Calculated properties

We ran PBEsol on AgSc2CSn [P4/mmm] (remark: without LO-TO splitting) and found that its top zone-centre optical mode is 545 1/cm.

We ran r²SCAN on MnY4OSe6 [P63mc] (remark: without LO-TO splitting) and found that its top zone-centre optical mode is 398 1/cm.

When NpNa4O5 [I4/m] is calculated with r²SCAN (remark: without LO-TO splitting), the top zone-centre optical mode is 665 1/cm.

When Pb2BaTe3 [P-3m1] is calculated with PET-MAD-S 1.6 (machine-learned potential) (remark: without LO-TO splitting), the top zone-centre optical mode is 134 1/cm.

We ran MACE-MPA-0 (machine-learned potential) on Ag2P2S7 [C2/m] (remark: without LO-TO splitting) and found that its top zone-centre optical mode is 436 1/cm.

When CoMn5 [Amm2] is calculated with PET-OMat-S (machine-learned potential) (remark: without LO-TO splitting), the top zone-centre optical mode is 279 1/cm.

We ran HSE06 on InZn2Nb3 [P4/mmm] (remark: without LO-TO splitting) and found that its top zone-centre optical mode is 239 1/cm.

When AuAgCs2S2 [P-6m2] is calculated with PET-MAD-S 1.6 (machine-learned potential) (remark: without LO-TO splitting), the top zone-centre optical mode is 206 1/cm.

When LiCs2PO4 [Cmc21] is calculated with r²SCAN (remark: without LO-TO splitting), the top zone-centre optical mode is 1050 1/cm.

We ran PET-OMat-S (machine-learned potential) on Y5S6 [C2/m] (remark: without LO-TO splitting) and found that its top zone-centre optical mode is 297 1/cm.

We ran r²SCAN on Pd7Se2 [P21/c] (remark: without LO-TO splitting) and found that its top zone-centre optical mode is 222 1/cm.

When MgHgS2 [I-42d] is calculated with PBEsol (remark: without LO-TO splitting), the top zone-centre optical mode is 352 1/cm.

We ran PBEsol on HfCdAs2 [R-3m] (constrained to the MgHfAs2 lattice) (remark: without LO-TO splitting) and found that its top zone-centre optical mode is 203 1/cm.

We ran HSE06 on In2RuZr6 [P-62m] (remark: without LO-TO splitting) and found that its top zone-centre optical mode is 199 1/cm.

We ran PET-OMAD-S (machine-learned potential) on SnPdHf6 [P3] (remark: without LO-TO splitting) and found that its top zone-centre optical mode is 190 1/cm.

When Sn2PdAg5 [R3m] is calculated with PET-OMat-S (machine-learned potential) (remark: without LO-TO splitting), the top zone-centre optical mode is 135 1/cm.

We ran r²SCAN on Ga2Os [Fddd] (remark: without LO-TO splitting) and found that its top zone-centre optical mode is 294 1/cm.

We ran PBEsol on SrPdTe [P-6m2] (remark: without LO-TO splitting) and found that its top zone-centre optical mode is 169 1/cm.

When Ti2Dy2O7 [Fd-3m] is calculated with r²SCAN (remark: without LO-TO splitting), the top zone-centre optical mode is 786 1/cm.

We ran PET-OMat-S (machine-learned potential) on Cd2Mg5S7 [R3m] (remark: without LO-TO splitting) and found that its top zone-centre optical mode is 383 1/cm.

We ran r²SCAN+rVV10 on Sr3P2S8 [R-3c] (remark: without LO-TO splitting) and found that its top zone-centre optical mode is 567 1/cm.

When NbLiSe3 [R-3] is calculated with PBEsol (remark: without LO-TO splitting), the top zone-centre optical mode is 291 1/cm.

We ran vdW-DF3-opt1 on CaC2-III [C2/m] (remark: without LO-TO splitting) and found that its top zone-centre optical mode is 1895 1/cm. Experiment gives CaC2 (I4/mmm) a highest zone-centre phonon of 1860 cm⁻¹ (powder).

When LaGeBO5 [P31] is calculated with r²SCAN (remark: without LO-TO splitting), the top zone-centre optical mode is 1101 1/cm.